First-principles data

Task: estimate the r²SCAN result for MgRu2Sb2 in I4/mmm, #139.
Answer: free-carrier plasma frequency 3.70 eV, rms electron group velocity at E_F 5.43 ×10⁵ m/s, ρ_0λ product 20.0 ×10⁻¹⁶ Ω m², ω_p,min 3.50 eV, maximum plasma energy ħω_p 4.07 eV and resistivity–mean free path product along the best axis 16.1 ×10⁻¹⁶ Ω m²

Q: What does r²SCAN give for ZrZn11Ga in C2/m, #12?
A: The DOS at the Fermi level is 0.24 per eV per atom.

Task: estimate the r²SCAN+rVV10 result for Mo0.25W0.75S2 on PtSSe.
Answer: interlayer binding energy 16.04 meV/Å^2, interlayer distance 3.438 angstrom and potential step due to the interface dipole 0.034 eV

Q: What does r²SCAN give for Hf3Al2B4 in R32?
A: The crystallographic density D_x is 9.414 g/cm^3, the mean nearest-neighbour distance is 2.106 angstrom, the unit-cell parameter a is 5.990 angstrom, the cell parameter along the c axis is 10.78 angstrom, the average nearest-neighbor distance around B (CN = 3) is 1.949 angstrom and the average nearest-neighbor distance around Al (CN = 3) is 2.114 angstrom.

Q: What does r²SCAN give for Ti2SiSe2 in P-3m1?
A: The crystallographic density D_x is 4.54 g/cm^3, the energy above the convex hull of competing phases is 176 meV per atom, the atomisation energy per atom is 4.76 eV per atom and the N(E_F) is 0.30 per eV per atom.

Q: What does r²SCAN+U give for Li2AgCuF6 in P21/c?
A: The maximum sphere-projected spin moment is 0.79 μB and the energy of the lowest competing magnetic order relative to the lowest altermagnetic order is -5.3 meV per magnetic atom.

Task: estimate the r²SCAN result for Ni2Rh9Cu in P4/mmm.
Answer: formation energy per atom 0.04 eV per atom

Task: estimate the r²SCAN+rVV10 result for Ho2SiAt2 in R-3m, #166.
Answer: electron band mass 0.32 m_0

Task: estimate the r²SCAN result for ZrIrGe2 in Immm.
Answer: average imaginary part of the interband relative permittivity (800–2500 nm) 23

Q: What does RPBE give for Ba2BiFeS5 in Pnma (remark: in its own antiferromagnetic order)?
A: The total magnetic moment per atom is 0.00 μB/atom.

Task: estimate the r²SCAN result for Rh2Zn2Si in P4/mbm, #127.
Answer: principal EFG component V_zz at the Rh site 5.48 ×10²¹ V/m², Rh quadrupolar asymmetry parameter η_Q 0.43, principal EFG component V_zz at the Zn site -5.05 ×10²¹ V/m², Zn quadrupolar asymmetry parameter η_Q 0.98, Zn NQCC (absolute value) 14.9 MHz and highest Zn NQR frequency 3.95 MHz

Task: estimate the r²SCAN+rVV10 result for manganese monosulfide (0001) in R-3m, #166.
Answer: E_surf 0.15 J/m²

Q: What does r²SCAN+rVV10 give for SnSb2Te4 in R-3m, #166 (-2.4% (0001) biaxial strain)?
A: The lowest q = 0 optical phonon frequency ν_opt (minus sign if imaginary) is 33.95 cm-1.

Q: What does r²SCAN give for Y2CS in P6_3/mmc, #194?
A: The r²SCAN energy gap without spin-orbit interaction is 0.33 eV.

Task: estimate the optB88-vdW result for B20 NiSi in P213.
Answer: lowest q = 0 optical phonon frequency ν_opt (minus sign if imaginary) 127.2 cm-1

Q: What does r²SCAN with spin–orbit coupling give for holes in Cd2GeSiP4 in I-4?
A: The maximum power factor divided by relaxation time at 300 K is 18 ×10¹⁰ W/(m K² s), the maximum power factor divided by relaxation time at 600 K is 49 ×10¹⁰ W/(m K² s) and the maximum power factor divided by relaxation time at 900 K is 72 ×10¹⁰ W/(m K² s).

Task: estimate the r²SCAN result for Sc5Pt2Sb in I4/mcm, #140.
Answer: mean Bader effective charge Q_B of Sc 1.44 e, mean Bader effective charge Q_B of Pt -2.42 e and mean Bader effective charge Q_B of Sb -2.17 e

Q: What does Boltzmann equation in PET-MAD, on a structure that the potential relaxed and DFT didn't, with Mg's mass set to 54.9 give for magnesium sulphide in P4_2/mnm, #136 (temperature: 300, mass of: Mg, mass: 54.9)?
A: The relative coherence contribution to the lattice thermal conductivity at 300 K (BTE, machine-learned potential, mass of one element modified) is 0.77 %, the proportion of heat-carrying phonon scattering due to 4-phonon interactions at 300 K (Peierls-Boltzmann equation, machine-learning force field, one element assigned a different mass) is 9.9 %, the κ-weighted median phonon MFP at 300 K with mass substitution on one element (Boltzmann transport, ML force field) is 71.3 nm, the lattice thermal conductivity along the a axis at 300 K from the Boltzmann transport equation using a machine learning interatomic potential, with the mass of one element altered is 13.68 W/(m·K), the κ_ph,b (300 K, BTE with an ML potential, modified mass for one atomic species) is 13.68 W/(m·K) and the κ_lat,c (300 K, BTE, ML potential, mass substitution on one element) is 18.25 W/(m·K).

Q: What does r²SCAN give for Y3Pd4Si4 in Immm, #71?
A: The avg. Bader vol. (Y) is 15.3 Å^3, the avg. Bader vol. (Pd) is 21.6 Å^3 and the avg. Bader vol. (Si) is 17.9 Å^3.

Task: estimate the r²SCAN result for NdSb2 in Cmce.
Answer: intrinsic resistivity at 300 K 38.0 μΩ·cm

Task: estimate the r²SCAN+D3(BJ) result for a neutral Nb-on-Ti antisite (next to 6 Nb and 8 Ti) in TiNb in I4/mmm (32-atom cell, Ti-rich).
Answer: defect formation energy -0.21 eV

Task: estimate the r²SCAN result for Ba2EuNbO6 in C2/c, #15.
Answer: r.m.s. amplitude of vibration of niobium parallel to the a axis at 298 K 0.061 angstrom, RMS atomic displacement (Nb, b axis, 298 K) 0.063 angstrom, r.m.s. amplitude of thermal vibration of Nb along the c-axis at T = 298 K 0.061 angstrom, r.m.s. amplitude of vibration of oxygen parallel to the a axis at 298 K 0.111 angstrom, RMS atomic displacement (O, b axis, 298 K) 0.123 angstrom and r.m.s. amplitude of thermal vibration of O along the c-axis at T = 298 K 0.111 angstrom

Q: What does r²SCAN give for Sc6Fe2Bi in Immm, #71?
A: The n(Sc 3d) per atom summed over filled states is 1.9, the normalized first moment of the occupied Sc 3d projected density of states about E_F is -1.43 eV, the n(Fe 3d) per atom summed over filled states is 6.9, the normalized first moment of the occupied Fe 3d projected density of states about E_F is -2.25 eV, the n(Bi 6s) per atom summed over filled states is 1.7 and the normalized first moment of the occupied Bi 6s projected density of states about E_F is -11.81 eV.

Task: estimate the r²SCAN result for FeCo7 in Cmmm, #65.
Answer: L* (CIELAB colour) 83, CIE 1976 a* coordinate -2, CIE 1976 b* coordinate 7 and chroma in the CIE L*a*b* colour space 7

Task: estimate the GGA-PBEsol result for Zn4HgSeTe4 in P1 (+1.6% biaxial strain in the (001) plane).
Answer: volume per atom 28.4 Å^3/atom

Task: estimate the r²SCAN+U result for TbMn2O5 in Pbam, #55.
Answer: minimum manganese–oxygen bond distance d_min 1.87 angstrom and minimum terbium–oxygen bond distance d_min 2.33 angstrom

Q: What does r²SCAN give for Ti3FeIr2 in P4/mmm (remark: metallic, and in good metals electrons carry most of the heat)?
A: The Pugh's ratio B/G is 2.19, the speed of sound (longitudinal) is 5.41 km s⁻¹, the v_t is 2.88 km s⁻¹, the average speed of sound is 3.22 km s⁻¹, the Debye characteristic temperature is 395 K and the κ_ph,min is 1.1 W/(m·K).

Q: What does MACE-MPA-0 (machine-learned potential) give for RbNaS in P-6m2, #187?
A: The elastic stiffness c44 is 6.43 GPa, the Hill-averaged Poisson ratio is 0.303, the longitudinal wave velocity of the polycrystalline aggregate is 3.592 km s⁻¹, the speed of sound (shear waves, polycrystal) is 1.909 km s⁻¹ and the elastic Debye temperature θ_D is 203.2 K.

Task: estimate the LDA result for Na2TlPS4 in I-42m, #121 (remark: doubtful: it includes the strain energy of another functional's geometry).
Answer: formation energy per atom -0.76 eV per atom

Task: estimate the HSE result for V6O11F in P1.
Answer: maximum absolute site-projected moment within V spheres 1.47 μB

As measured, NdScO3 (Pnma) has a = 5.776, b = 8.003, c = 5.576 Å (orthorhombic perovskite, Pnma setting, powder X-ray diffraction, on the paper's own axes).
Q: What does B3LYP give for perovskite neodymium scandate?
A: The unit-cell parameter a is 5.841 angstrom, the unit-cell parameter b is 8.090 angstrom and the cell parameter along the c axis is 5.614 angstrom.

Task: estimate the r²SCAN+rVV10 result for half-Heusler YbPdBi (110) (top layer YbPdBi, then YbPdBi).
Answer: surface relaxation Δz of the outer Yb atoms (relative to the slab center, outward positive) -0.03 angstrom, surface relaxation Δz of the outer Pd atoms (relative to the slab center, outward positive) -0.16 angstrom and surface relaxation Δz of the outer Bi atoms (relative to the slab center, outward positive) 0.09 angstrom